Ba2C (Fm-3m) was studied in r2SCAN meta-GGA, where its volume per atom equals 28.8 Å^3/atom.
BaP (C2/m) was studied in r2SCAN meta-GGA, where its volume per atom equals 31.1 Å^3/atom.
BaCoCuP2 (I-4m2) was studied in vdW-DF2, where its volume per atom equals 20.6 Å^3/atom.
CrRh3 (Pm-3m) was studied in r2SCAN meta-GGA, where its volume per atom equals 13.6 Å^3/atom.
Within r2SCAN meta-GGA, BaAu10Sn (Pmmm) is found to have a volume per atom of 21.4 Å^3/atom.
Within DFT-LDA, Cd4HgSe5 (R3m) (pressure: 8 GPa) is found to have a volume per atom of 24.8 Å^3/atom.
Within r2SCAN+SOC, MgPd2Sr (R-3m) is found to have a volume per atom of 23.2 Å^3/atom.
Within DFT (PBEsol), Bi2CaO6Zr (R3) is found to have a volume per atom of 14.8 Å^3/atom.
Within r2SCAN meta-GGA, AlGaSe2 (I4/mcm) is found to have a volume per atom of 23.8 Å^3/atom.
When As3H4MnNS6 (R3) is measured, the volume is 17.63 Å³/atom (93 K, diffraction). As3H4MnNS6 (R3) was studied in DFT (PBEsol), where its volume per atom equals 16.9 Å^3/atom.
Al12Ga6Zn (R-3) was studied in r2SCAN meta-GGA, where its volume per atom equals 17.3 Å^3/atom.
Within SOGGA11, BiNa2Se4Y (P2/m) is found to have a volume per atom of 27.1 Å^3/atom.